First-principles data

rhombohedral Sb3Se4 (space group R-3m, No. 166)
functional: HSE06+D3(BJ)
remark: doubtful: it includes the strain energy of another functional's geometry
E_form: -0.15 eV atom⁻¹

monoclinic AgAl2BrTe3 (space group Cm, No. 8)
functional: r2SCAN+rVV10
E_form: -0.56 eV atom⁻¹

YbRh2Si2 (space group I4/mmm)
functional: r2SCAN
E_form: -1.12 eV atom⁻¹

triclinic BiCr8F48Mg3 (space group P1, No. 1)
functional: r2SCAN+U+rVV10
E_form: -2.56 eV atom⁻¹

monoclinic CdHgSSe3Zn2 (space group Cm, No. 8)
functional: LDA
remark: doubtful: it includes the strain energy of another functional's geometry
E_form: -0.52 eV atom⁻¹

α-BiB3O6 (space group C2)
functional: PBE0
E_form: -2.21 eV atom⁻¹

cubic Laves phase NdPt2
functional: revPBE+D3
E_form: -0.99 eV atom⁻¹
lab value: formation enthalpy = -293.8 kJ/mol (powder, direct synthesis calorimetry)

tetragonal silver bismuth telluride (space group I-42d, No. 122)
functional: r2SCAN
E_form: -0.07 eV atom⁻¹

monoclinic NbO8P2Rb (space group C2/m, No. 12)
functional: PBEsol
E_form: -2.52 eV atom⁻¹

tetragonal Pd9Ti2Zr (space group P4/mmm, No. 123)
functional: r2SCAN
E_form: -0.70 eV atom⁻¹

trigonal CaO6TeZr (space group P312, No. 149)
functional: TPSS
E_form: -2.37 eV atom⁻¹

orthorhombic Mg3Se2Te (space group Imm2, No. 44)
functional: LDA
E_form: -1.10 eV atom⁻¹